DFT results

ordered ZnTe$_{0.5}$Se$_{0.5}$ [P-4m2, #115] by HSE06 => theoretical bandgap energy 1.99 eV [experiment: ZnTe0.5Se0.5 (alloy, F-43m): band gap = 2.3 eV]
TaVMo [Imma] by r2SCAN => theoretical bandgap energy 0.00 eV
Ca$_3$RhIn$_3$Ge$_2$ [P-62m, #189] by HSE06 => theoretical bandgap energy 0.00 eV
CoNiIr [Cmcm, #63] by HSE06 => theoretical bandgap energy 0.00 eV
HfZrMnRu [P4mm] by r2SCAN => theoretical bandgap energy 0.00 eV
NaSbTe$_2$ [R-3m, #166] by evGW0 => theoretical bandgap energy 1.33 eV [experiment: NaSbTe2 (alloy, Fm-3m): band gap = 0.47 eV]
ordered Hf$_{0.5}$Zr$_{0.5}$As$_{0.5}$P$_{0.5}$ [R3m, #160] by HSE06 => theoretical bandgap energy 0.00 eV
Ni2GeSi [Pmc21] by LDA => theoretical bandgap energy 0.00 eV